crystal	space group	case	method	volume [Å³/atom]	measured
Ba2PdGaAl6	R-3m	-	r2SCAN	23.7	-
CaPtF5	C2/c	-	r2SCAN	15.9	-
tetragonal SrMgPdSn<sub>2</sub>	I-4m2	-	r2SCAN	25.0	-
tetragonal BaBiS<sub>2</sub>F	P4/nmm	-	r2SCAN+rVV10	24.4	-
rhombohedral RbHoTe<sub>2</sub>	R-3m	-	r2SCAN+rVV10	36.3	-
monoclinic Ge<sub>4</sub>Sn<sub>2</sub>S<sub>4</sub>TeSe	Cm	-	HSEsol	22.8	-
α-BaZr(PO4)2	C2/m	-	r2SCAN	15.0	-
CsNaSeF6	P312	-	PBEsol	20.2	-
NiAs-type RhBi	-	-	BEEF-vdW	22.1	volume = 20.55 Å³/atom (diffraction)
orthorhombic Ti<sub>2</sub>ZnO	Cmcm	-	r2SCAN	12.5	-
triclinic La<sub>2</sub>CoRuO<sub>8</sub>	P-1	-	r2SCAN+U	12.8	-
tetragonal GaAl<sub>2</sub>N<sub>3</sub>	I4/mmm	under biaxial strain of -0.8% in the (001) plane	PBEsol	8.6	-
rhombohedral Sc<sub>2</sub>SbAs	R-3m	-	r2SCAN	23.0	-
half-Heusler HfPdSn	-	-	r2SCAN	21.1	volume = 20.83 Å³/atom (diffraction)
tetragonal CaV<sub>2</sub>Ru<sub>3</sub>	P4/mmm	-	r2SCAN	15.4	-
Mg3BeN2O	P4/mmm	-	TPSS	10.4	-
YZn2Al	Cmcm	-	PBEsol	18.1	-
C26H30O19	C2	-	r2SCAN+rVV10	8.4	-
orthorhombic Sr<sub>3</sub>CrF<sub>8</sub>	Immm	-	r2SCAN+U	15.1	-
MnIrBr6	R-3	-	PET-OMat-S (machine-learned potential)	26.2	-
orthorhombic Sc<sub>2</sub>Ni<sub>3</sub>B<sub>6</sub>	Cmmm	-	r2SCAN	9.6	-
Sc3PS2	Immm	-	r2SCAN	18.2	-
monoclinic yttrium zirconate	C2/m	-	PBEsol	16.1	-
monoclinic Mg<sub>2</sub>ZrNbN<sub>4</sub>	P2/m	-	r2SCAN	10.9	-
tetragonal AgCu<sub>2</sub>Pt	I-4m2	-	PBEsol	13.7	-
cubic Ba<sub>4</sub>SO<sub>3</sub>	P-43m	-	PBEsol	28.4	-
tetragonal Ta<sub>5</sub>Mo	P4/mmm	-	PET-MAD-S 1.6 (machine-learned potential)	17.7	-
V3NiRh4	Pmma	-	r2SCAN	13.1	-
monoclinic ammonium hexachloropalladate	P2<sub>1</sub>/c	-	r2SCAN+rVV10	13.5	-
orthorhombic LiNp<sub>2</sub>Cl<sub>11</sub>	Ibam	-	r2SCAN+rVV10	32.9	-
orthorhombic carbon ditelluride	Cmce	-	r2SCAN+D3(BJ)	34.2	-
Zn<sub>0.5</sub>Mg<sub>0.5</sub>SiN<sub>2</sub>	Pna2<sub>1</sub>	random solid solution	r2SCAN	10.4	-